Ni3Ir (space group C2/m); DFT (r2SCAN) (remark: metallic, and in good metals electrons carry most of the heat); K/G: 2.05; speed of sound (longitudinal): 5.56 km s⁻¹; transverse speed of sound: 3.02 km s⁻¹; average sound velocity: 3.37 km s⁻¹; θ_Debye: 443 K; amorphous limit of the lattice thermal conductivity: 1.3 W/(m·K)
Co3MnTi4 (space group P4/mmm); DFT (r2SCAN); average interband contribution to Im(ε) in the 800–2500 nm range: 20
CdAg2SiS4 (space group I-42m); DFT (PBEsol); harmonic average of the effective mass of holes over crystal directions: 0.876 m₀; shear modulus (VRH average): 18.18 GPa; Young's modulus E in the Hill approximation: 50.14 GPa; elastic constant C11: 85.06 GPa; elastic constant C12: 62.09 GPa
Na2Zn3Se4O12 (space group C2/c); vdW-DF3-opt2; heat of formation: -1.30 eV atom⁻¹
amorphous Sc50Y50 oxide; r2SCAN+rVV10 (remark: a learned potential made the glass); κ_min (Cahill-Pohl, 300 K): 1.1 W/(m·K); Cahill–Pohl κ_min in the high-temperature limit: 1.2 W/(m·K); vL: 6.12 km s⁻¹; transverse sound velocity vt: 3.20 km s⁻¹
SrMnO3 (space group Pm-3m); r2SCAN+U; bulk modulus: 189 GPa; vs experimental value: SrMnO3 (6-layer polytype, P63/mmc): bulk modulus 143.7 GPa (powder, synchrotron XRD in diamond anvil cell)
BaO3 (space group Aea2); DFT (r2SCAN); high-frequency dielectric constant: 2.98; phonon contribution to the static permittivity: 7.28; real part of the refractive index: 1.73; birefringence: 0.094; reflectivity below the band gap: 0.071; electronic part of the polarisability (αel): 6.36 Å³ per formula unit
Sn2Ga2Ag3 (space group P-1); DFT (r2SCAN); density of states at the Fermi energy including spin-orbit interaction: 0.33 per eV per atom